Computed values

[GFN1-xTB (tight binding)] BeAg2I4 [No. 121], Br substitutional on I, 25% Br: calculated largest eigenvalue gap in the neighborhood of the Fermi level = 3.363 eV, calculated gap between the highest occupied and lowest unoccupied levels = 3.363 eV
[r2SCAN0] hexagonal MnPtGa: magnetic moment = 1.5 Bohr magnetons per atom; vs experiment: saturation moment per atom 0.8767 μB (Ni2In type, powder, 4 K, VSM magnetometry)
[SevenNet-l3i5 (machine-learned potential)] Ga2B2AsP3 [No. 6]: incompressibility = 105 GPa
[r²SCAN] LaSc3 [No. 187]: volume-normalised absorption cross-section of a small spherical particle in water over 400–700 nm = 18 μm²/μm³, volume-normalised absorption cross-section of a small spherical particle in water over 700–1350 nm = 4.5 μm²/μm³
[PBEsol] AgAl2AsTe2 [No. 119] (remark: doubtful): static relative permittivity = 12
[r²SCAN] W2N3 [No. 144]: W-5d N(EF) per eV per W atom = 0.049, N-2p N(EF) per eV per N atom = 0.012
[r²SCAN] X2-Lu2SiO5 [C2/c], at 600 K: cubic force at classical thermal amplitudes (% of harmonic) = 19, percentage contribution of four-phonon processes to the scattering of heat-carrying phonons = 14, percentage of lattice thermal conductivity from wave-like tunnelling = 28
[r2SCAN and HSE06] Sm3NiAlS7 [P63]: frequency of the strongest IR mode = 210 1/cm, IR intensity of the most intense mode = 981 km/mol, IR intensity summed over all modes = 5499 km/mol, highest longitudinal-optic (LO) polar mode frequency = 498 1/cm
[r2SCAN+U] ZnCrSi4O10 [No. 130]: energy above the ground-state hull = 88 meV per atom, ρ_calc = 3.36 g/cm³
[r²SCAN] Fe3Sn [Pmmn]: magnetic moment = 2.0 Bohr magnetons per atom; vs experiment: Fe3Sn (P63/mmc): net moment 1.7 μB/atom (at 2 K, by SQUID magnetometry, on a single crystal)
[HSE06] Hf2PdH2 [No. 139]: average volume per atom = 13 Å³ per atom
[r²SCAN] HfZr4Ru [No. 12]: single-crystal elastic constant C44 = 54.4 GPa, single-crystal elastic constant C55 = 49.5 GPa, single-crystal elastic constant C66 = 54.5 GPa, single-crystal elastic constant C15 = 7.9 GPa, single-crystal elastic constant C25 = -1.4 GPa, single-crystal elastic constant C35 = -4.5 GPa
[r²SCAN] Rh3ZnB [No. 221]: modulus of rigidity (G) = 98.3 GPa, Young's modulus of elasticity = 255 GPa
[HSE06] LaMnAl6 [No. 123], spins alternating (001) planes: electronic density of states near the Fermi level (within about 0.4 eV) = 0.262 states/eV per atom, largest single-site spin moment (m_max) = 3.448 Bohr magnetons
[r²SCAN] Ni2Ge3 [No. 62]: worst-axis resistivity scaling figure of merit ρ0 × λ = 75.3 ×10⁻¹⁶ Ω m²
[r2SCAN+rVV10] BaBS3 [P1]: single-crystal elastic constant C45 = 0.5 GPa, single-crystal elastic constant C46 = -3.0 GPa, single-crystal elastic constant C56 = 6.4 GPa